Calculated properties

Rb3NaRu2O8 (P-3m1, trigonal) by hybrid DFT (HSE06) -> optical dielectric constant 2.85, refractive index 1.69, birefringence Δn 0.032, sub-bandgap reflectance 0.065, optical polarizability 22.8 Å³ per formula unit
CaAl9ZrO15(BO3) (P6_3/m, hexagonal) by DFT (r2SCAN) -> average Ca Bader charge 1.63 e, average Al Bader charge 2.59 e, average Zr Bader charge 2.68 e, average B Bader charge 2.43 e, average O Bader charge -1.67 e
Li4MnTi3S8 (R-3m) by DFT (r2SCAN) -> EFG V_zz (Mn) 0.42 ×10²¹ V/m², EFG asymmetry parameter η at the Mn site 0.00, Mn NQCC (absolute value) 3.34 MHz, highest Mn NQR frequency 1.00 MHz, EFG V_zz (Ti) -1.20 ×10²¹ V/m², EFG asymmetry parameter η at the Ti site 0.45
Zr2Ta2Ru (I4/mmm) by DFT (r2SCAN) -> Zr 4d orbital occupancy per atom 3.0, band center ε_4d − E_F of occupied Zr states -2.02 eV, Ta 5d orbital occupancy per atom 4.1, band center ε_5d − E_F of occupied Ta states -1.62 eV, Ru 4d orbital occupancy per atom 7.4, band center ε_4d − E_F of occupied Ru states -2.41 eV
POFCl2 (P2_1/c, monoclinic), at 2 GPa by r²SCAN+D3(BJ) -> a-axis length 8.796 Å, lattice parameter b 5.421 Å, unit cell dimension c 8.606 Å, volumetric mass density 2.460 g/cm3, average nearest-neighbor distance ⟨d_NN⟩ 1.678 Å, shortest P nearest-neighbour distance 1.455 Å
Cu3AsS4 (Pmn21) by r²SCAN+SOC (remark: The undoped crystal's own electrons and holes change the coefficient by 10 μV/K or more up to 10¹⁸ per cm³ at 300 K, up to 10²⁰ at 600 K and up to 10²⁰ at 900 K, and the second set's often at heavier doping and lower temperature too. Those values, of which some even have their sign reversed, hang on the gap, and on giving electrons and holes the same relaxation time. r2SCAN usually makes a gap too narrow. HSE06 gives these bands a gap of 0.94 eV) -> undoped conductivity σ along lattice vector c divided by scattering time τ at 300 K 0.043 ×10¹⁸ per Ω m s, undoped conductivity σ along lattice vector c divided by scattering time τ at 600 K 0.59 ×10¹⁸ per Ω m s, undoped conductivity σ along lattice vector c divided by scattering time τ at 900 K 2.3 ×10¹⁸ per Ω m s
NaPb2MnF11 (C2/m) by r²SCAN+U -> energy offset ΔE to the next same-spin valence band 0.07 eV
KSn3Cl7 (C2/m, monoclinic) by r²SCAN+rVV10 -> electron effective mass m* 0.57 m₀
Ca3AsBr2Cl (P4/mmm, tetragonal) by r²SCAN+rVV10 -> distance to the convex hull 6 meV/atom, atomization energy per atom 4.14 eV/atom, volumetric mass density 3.27 g/cm3
Ag3Cu2 (Fmmm, orthorhombic) by DFT (r2SCAN) -> atomic volume 15.0 Å^3/atom
TiPt3Se8 (P-3m1), neutral Ti-on-Pt antisite (site 2 of 2), 36-atom cell, from the pure elements by rVV10 -> formation energy -1.52 eV
CeRh2P2 (001) (P4/nmm, tetragonal), terminated by a half layer of P over 2 Rh by DFT (r2SCAN) -> work function 4.73 eV
Ba2LaNbO6 (C2/m, monoclinic), Cr_Nb center by r²SCAN with HSE06 band edges -> emission FWHM at 300 K for electron capture in charge state 0 0.62 eV
ZnFeIn2Ga2O7N (P3m1) by r²SCAN+U -> bulk modulus B 185 GPa
Cu3In2GaSe6 (C2, monoclinic), V_Cu center, site 2a at 0 0 0 by hybrid DFT (HSE06) -> ε(0/-1) − E_v 0.04 eV, E_c − ε(0/-1) 0.91 eV
Ni2PdPt (Cmmm) by hybrid DFT (HSE06) -> calculated band gap 0.00 eV
MnTaO4 (P-1) by r²SCAN+U -> electron effective mass m* 2.50 m₀
AuS (C2/m) by r²SCAN+rVV10 -> distance to the convex hull 6 meV/atom, atomization energy per atom 3.53 eV/atom, volumetric mass density 8.99 g/cm3, formation enthalpy with spin-orbit coupling -0.088 eV/atom
Ca3ZnIn2 (Cmmm, orthorhombic) by DFT (r2SCAN) -> mean Ca Bader volume 15.6 Å³, mean Zn Bader volume 34.8 Å³, mean In Bader volume 40.4 Å³
Sr2MgZn3Ge4 (P-4m2) by DFT (r2SCAN) -> atomic volume 20.9 Å^3/atom
Li3TbSc2Se6 (C2/m, monoclinic) by DFT (r2SCAN) -> average Li Bader charge 0.91 e, average Tb Bader charge 1.87 e, average Sc Bader charge 1.82 e, average Se Bader charge -1.37 e
Zr3Pt4 (R-3, rhombohedral), neutral V_Zr center, Zr-rich by DFT (r2SCAN) -> defect formation energy without geometry optimisation 3.95 eV, net moment change 0.0 μB
KTlI2 (R3m), +4.5% uniaxial strain along [11-20] by WC -> calculated band gap 2.75 eV
double perovskite barium manganese tungstate by r²SCAN+U -> maximum on-site magnetic moment 4.24 μB, magnetization 0.00 T, lowest energy among non-FM spin configurations, referenced to FM -8 meV per magnetic atom; vs expt.: ordered moment = 4.5 μB (for Mn, give or take 0.1, at 2 K, by neutron diffraction, on a powder)
Tl2ScInI6 (R3) by r²SCAN+rVV10 -> Tl 6s orbital occupancy per atom 2.0, occupied Tl 6s band center relative to the valence band maximum -4.57 eV, Tl 6p orbital occupancy per atom 0.9, Sc 3d orbital occupancy per atom 1.6, In 5s orbital occupancy per atom 1.9, occupied In 5s band center relative to the valence band maximum -2.74 eV
P4/mmm TiAl(101) on Pmc21 AlGaN2(100) [wurtzite (11-20)] by r²SCAN+rVV10 -> shortest nearest-neighbour distance across the interface 1.96 Å, potential step due to the interface dipole 0.0119 eV
SmNiGa (Pnma, orthorhombic) by DFT (r2SCAN) -> volume-normalized absorption cross section of a small nanosphere in water (400–700 nm) 18 μm²/μm³, volume-normalized absorption cross section of a small nanosphere in water (700–1350 nm) 6.2 μm²/μm³
78ZnO-22SnO2 glass (mol%) by r²SCAN+rVV10 (remark: a learned potential made the glass) -> ⟨Z*⟩ of O -2.08 e, ⟨Z*⟩ of Sn 3.93 e, ⟨Z*⟩ of Zn 2.14 e
RbMg4Bi3 (P4/mmm, tetragonal) by DFT (r2SCAN) (remark: doubtful: two programs disagree under PBEsol) -> unit cell dimension c 11.43 Å
Rb2ReI2Cl4 (C2/m, monoclinic) by r²SCAN+rVV10 -> distance to the convex hull 22 meV/atom, atomization energy per atom 3.35 eV/atom, volumetric mass density 4.37 g/cm3, formation enthalpy with spin-orbit coupling -1.359 eV/atom
Y3Mg2CrS8 (R-3m) by DFT (r2SCAN) -> atomic volume 23.2 Å^3/atom
C7H8O2S (P-1) by r²SCAN+SOC -> valence-band spin splitting Δ_v 0.00 meV, spin-splitting coefficient α_VB 0.00 eV Å, CB spin splitting 0.00 meV, linear spin-splitting coefficient of the conduction band 0.00 eV Å